DFT results

We ran r2SCANh on orthorhombic K3SbS4 and found that its volume per atom is 29.4 A^3/atom. Experiment gives it a volume of 29.12 Å³/atom (diffraction).
We ran DFT-HSE06 on Pb3Sn2CdTe6 (C2/m) (at 1 GPa) and found that its volume per atom is 31.9 A^3/atom.
When Ca5Al4 (C2/m) is calculated with DFT-r2SCAN, the volume per atom is 29.4 A^3/atom.
When LuInCl6 (C2) is calculated with r2SCAN+D3(BJ), the volume per atom is 27.4 A^3/atom.
When FeCo2Zn (Fm-3m) is calculated with HISS, the volume per atom is 12.7 A^3/atom.
We ran DFT-r2SCAN on La3NiAu3 (Imm2) and found that its volume per atom is 25.4 A^3/atom.
We ran B1WC on CdSnCl6 (R-3) and found that its volume per atom is 24.4 A^3/atom.
We ran DFT-r2SCAN on YScAlN3 (P3m1) (-1.6% uniaxial strain along [1-100]) and found that its volume per atom is 11.3 A^3/atom.
We ran DFT-r2SCAN on Ca3Ag3Zn (C2/m) and found that its volume per atom is 24.9 A^3/atom.
We ran DFT-r2SCAN on Ba2CuAu2 (C2/m) and found that its volume per atom is 29.6 A^3/atom.
We ran DFT-PBEsol on TaVIr10 (Imm2) ((001) biaxial strain, ε = +1.2%) and found that its volume per atom is 14.4 A^3/atom.
We ran PET-OMat-S (machine-learned potential) on Fe3CoNi (R3m) (remark: not the ground state) and found that its volume per atom is 11.4 A^3/atom.
When Sc3Pd2Au2 (C2/m) is calculated with DFT-r2SCAN, the volume per atom is 18.1 A^3/atom.
We ran DFT-r2SCAN on MgAg2TeSe4 (Imma) ((010) biaxial strain, ε = -0.5%) and found that its volume per atom is 22.3 A^3/atom.
We ran DFT-r2SCAN on Sr2CaBiO6 (C2/m) and found that its volume per atom is 15.3 A^3/atom.
We ran r2SCAN+U on Fe2TiO5 (Cmc2_1) and found that its volume per atom is 11.4 A^3/atom. In the lab, Fe2TiO5 (C2/c) shows a volume of 10.43 Å³/atom (diffraction).
We ran DFT-r2SCAN on Y3Pt12Ga (P4/mmm) and found that its volume per atom is 16.6 A^3/atom.
We ran DFT-r2SCAN on PtAg2 (P-3m1) and found that its volume per atom is 16.4 A^3/atom.
We ran DFT-r2SCAN on CaPrGe3 (Cmcm) and found that its volume per atom is 23.7 A^3/atom.
We ran DFT-PBEsol on Fe7Pt (Cmmm) ((010) biaxial strain, ε = +1%) and found that its volume per atom is 11.9 A^3/atom.
When Mg4ZnSeTe4 (Cm) is calculated with DFT-r2SCAN, the volume per atom is 31.1 A^3/atom.
We ran DFT-r2SCAN on La2RhIrSn4 (Amm2) and found that its volume per atom is 25.0 A^3/atom.
We ran DFT-r2SCAN on Y6Pd5Au (Immm) and found that its volume per atom is 21.7 A^3/atom.
We ran vdW-DF3-opt2 on YNiAl (P-62m) and found that its volume per atom is 17.9 A^3/atom.